DFT results

With LDA, we obtain for Pd$_{8}$Mo (No. 139) (biaxial ε$_{∥}$ = +1.5%, (001) plane) a theoretical E$_{gap}$ of 0.0 eV.
Calculations on C$_{10}$H$_{10}$N$_{8}$O$_{6}$S (No. 15) with HSE06 yield a theoretical E$_{gap}$ of 4.3 eV.
With HSE06, we obtain for the (11$\bar{2}$0) surface plane of ZrScN$_{2}$ (No. 166) (slab thickness = 4.8 Å) a theoretical E$_{gap}$ of 0.0 eV.
With HSE06, we obtain for matlockite-type EuOCl a theoretical E$_{gap}$ of 2.5 eV.
With r2SCAN+U, we obtain for GaCu$_{2}$NdSr$_{2}$O$_{7}$ (No. 46) (remark: 4f levels left out) a theoretical E$_{gap}$ of 1.1 eV.
With HSE06, we obtain for Np₃ScNa₄S₈ (R3̄m) a theoretical E$_{gap}$ of 1.1 eV.
Calculations on RhPt$_{3}$ (No. 221) (with the lattice vectors of Mn$_{3}$Rh) with LDA yield a theoretical E$_{gap}$ of 0.0 eV.
With r2SCAN, we obtain for CdZn3S4 (P-4m2) (on the lattice of CdZn3Se4) a theoretical E$_{gap}$ of 1.7 eV. Measurements on Cd0.25Zn0.75S (alloy, P63mc) find a band gap of 3.2 eV (film, optical absorption).
With r2SCAN, we obtain for Pt$_{2}$Ta (No. 63) (+1.5% [100] uniaxial strain) a theoretical E$_{gap}$ of 0.0 eV.
With mTASK, we obtain for In$_{4}$PSb$_{3}$ (No. 38) (remark: doubtful: so small a gap may close between the k-points) a theoretical E$_{gap}$ of 0.0 eV.
Calculations on PbSn$_{3}$Ru$_{2}$ (No. 42) with HSE12 yield a theoretical E$_{gap}$ of 0.0 eV.
Calculations on rock-salt TaC ([001], [110] shear strain component = +2.25%) with LDA (VWN) yield a theoretical E$_{gap}$ of 0.0 eV.
Calculations on Pu$_{2}$AcCs$_{3}$S$_{6}$ (No. 12) with HSE06 yield a theoretical E$_{gap}$ of 2.8 eV.
Calculations on Ba4TeS3 (Cmmm) with HSE06 yield a theoretical E$_{gap}$ of 2.6 eV.
With PBE0, we obtain for AlInWO₆ (P312) (under biaxial strain of +1% in the (101̄0) plane) a theoretical E$_{gap}$ of 4.4 eV.
With HSE06, we obtain for Al$_{2}$SrO$_{4}$ (No. 11) a theoretical E$_{gap}$ of 6.4 eV. When Al2SrO4 (P21) is measured, the optical gap is 6.5 eV (onset of fundamental absorption in VUV spectra).
Calculations on PbRhTe (P21/c) with r2SCAN yield a theoretical E$_{gap}$ of 0.0 eV.
With HSEsol, we obtain for Fe$_{2}$RuCrP$_{4}$ (No. 6) a theoretical E$_{gap}$ of 0.0 eV.
Calculations on SrLaF5 (P4/mmm) with HSE06 yield a theoretical E$_{gap}$ of 7.6 eV.
Calculations on Co$_{2}$CuFeLa$_{4}$Ge$_{8}$ (No. 8) (at p = 2.5 GPa) with HSEsol+SOC yield a theoretical E$_{gap}$ of 0.0 eV.
With r2SCAN+U, we obtain for VCaSi$_{2}$O$_{7}$ (No. 5) a theoretical E$_{gap}$ of 1.4 eV.
With HSE06, we obtain for Al$_{2}$PSb (No. 122) a theoretical E$_{gap}$ of 1.8 eV.
Calculations on Mg$_{2}$Na$_{2}$Si$_{2}$O$_{7}$ (No. 162) with HSE06 yield a theoretical E$_{gap}$ of 5.8 eV.
With HSE06, we obtain for Tl$_{2}$CdSr (No. 225) a theoretical E$_{gap}$ of 0.0 eV.